We ran PBEsol, quasi-harmonic to first order, at constant pressure, with the electrons' part, if any on trigonal intermetallic LiPd2Ga3 in No. 164 and found that its C_p at 300 K (PBEsol) is 146.4 J/(mol K).

When hexagonal Hf3Rh3Ge2Si in No. 189 is calculated with a learned potential, harmonic, on a structure that the potential relaxed and DFT didn't, the upper-to-lower edge frequency ratio of the lowest phonon band gap (machine-learning potential, 1 if no gap) is 1.04, the ZPE (MLIP) is 31.8 meV per atom and the vibrational entropy at 298 K from a machine-learning potential is 305.1 J/(mol K).

When hexagonal YbH2 (ytterbium hydride) in No. 189 is calculated with PBEsol, quasi-harmonic to first order, at constant pressure, the C_p at 300 K (PBEsol) is 39.6 J/(mol K).

We ran PBEsol on HfZr3N4 in Pm-3m and found that its mean linear expansion coefficient α at 300 K is 6.093 ppm/°C, its Grüneisen parameter at 300 K is 1.784, its C_P(T = 300 K) is 160.24 J/(mol K) and its entropy at 298.15 K is 157.28 J/(mol K).

We ran r2SCAN, harmonic on C15 CuBe2 and found that its upper edge divided by lower edge of the lowest-frequency gap in the r2SCAN phonon spectrum (set to 1 without a gap) is 1.44, its zero-point energy (r2SCAN) is 75.3 meV per atom and its S_vib(298 K, r2SCAN) is 49.8 J/(mol K).

We ran PBEsol on Ru (at 9 GPa) and found that its entropy at 298.15 K is 26.28 J/(mol K). When Ru (hcp, P63/mmc) at ambient pressure is measured, the standard entropy is 28.9 J/(mol K) (298 K).

When monoclinic Ta2O3Cl4 in No. 12 is calculated with r2SCAN+D4, harmonic, the upper edge divided by lower edge of the lowest-frequency gap in the r2SCAN phonon spectrum (set to 1 without a gap) is 1.14, the zero-point energy (r2SCAN) is 49.5 meV per atom and the S_vib(298 K, r2SCAN) is 260.1 J/(mol K).

We ran PBEsol+DMFT at 600 K with a fixed double counting on marcasite CoS2 (double counting: fixed, kelvin: 600) and found that its magnetic-ion contribution to the states at the poorer edge of the DMFT gap (0 if there is no gap or a wide band sets it) is 0.0 % and its electronic heat capacity coefficient by DMFT is 23.7 mJ/(mol K²). When CoS2 (Pa-3) is measured, the Sommerfeld coefficient is 25.8 mJ/(mol K²) (single crystal).

When Ce4Ni15Al5 in Cmmm is calculated with a learned potential, harmonic, on a structure that the potential relaxed and DFT didn't, the upper-to-lower edge frequency ratio of the lowest phonon band gap (machine-learning potential, 1 if no gap) is 1, the ZPE (MLIP) is 34.6 meV per atom and the vibrational entropy at 298 K from a machine-learning potential is 751 J/(mol K).

When defect chalcopyrite HgGa2S4 in No. 82 is calculated with PBEsol, the lowest optical-branch frequency at the BZ center (negative for an imaginary mode) is 59.33 cm⁻¹, the mean linear expansion coefficient α at 300 K is 8.721 ppm/°C, the Grüneisen parameter at 300 K is 0.636, the C_P(T = 300 K) is 158.69 J/(mol K) and the entropy at 298.15 K is 225.47 J/(mol K).

We ran PBEsol, harmonic on tetragonal Th2OsN4 (thorium osmium nitride) in No. 139 and found that its ratio of upper to lower edge frequency of the lowest phonon band gap (PBEsol, 1 if no gap) is 1, its phonon zero-point energy (ZPE) with the PBEsol functional is 61.1 meV per atom, its S_vib (298 K, PBEsol) is 159.6 J/(mol K) and its constant-volume heat capacity at 298 K (PBEsol, harmonic approximation) is 137.2 J/(mol K).

When zinc blende CdS in No. 216 is calculated with PET-OMAD-S (machine-learned potential), the mean linear expansion coefficient α at 300 K is 3.529 ppm/°C, the Grüneisen parameter at 300 K is 0.411, the C_P(T = 300 K) is 46.42 J/(mol K) and the entropy at 298.15 K is 72.90 J/(mol K). Measurements on CdS (P63mc) find a Grüneisen parameter of 0.61 (298 K) and a heat capacity of 47.38 J/(mol K) (300 K, handbook value). Measurements on CdS (hexagonal, P63mc) find a linear thermal expansion coefficient of 4 10⁻⁶/K (300 K). Measurements on CdS (wurtzite, P63mc) find a standard entropy of 71 J/(mol K) (298 K).

When MoGeSi in I4mm (element: Ge) is calculated with r2SCAN, harmonic, the upper edge divided by lower edge of the lowest-frequency gap in the r2SCAN phonon spectrum (set to 1 without a gap) is 1, the zero-point energy (r2SCAN) is 44.1 meV per atom, the S_vib(298 K, r2SCAN) is 72.6 J/(mol K), the C_v (r2SCAN, harmonic, T = 298 K) is 66.6 J/(mol K), the centroid of the Ge-projected phonon DOS calculated with r2SCAN is 197 cm⁻¹ and the RMS displacement of Ge along one axis at 298 K (r2SCAN) is 0.058 angstrom.

When orthorhombic Ni3Si7P10 in No. 25 is calculated with PBEsol, quasi-harmonic to first order, at constant pressure, with the electrons' part, if any, the C_p at 300 K (PBEsol) is 414 J/(mol K).

We ran r2SCAN, harmonic, at constant volume on tetragonal Ca2(HF)2(AsF6)(HF2)2F in No. 95 and found that its C_v (r2SCAN, harmonic, T = 298 K) is 342 J/(mol K).

We ran PET-MAD, harmonic (on a structure that the potential relaxed and DFT didn't) on rock salt ScS and found that its upper-to-lower edge frequency ratio of the lowest phonon band gap (machine-learning potential, 1 if no gap) is 1.44, its ZPE (MLIP) is 41.0 meV per atom, its vibrational entropy at 298 K from a machine-learning potential is 53.8 J/(mol K) and its MLIP harmonic C_V(298 K) is 45.0 J/(mol K).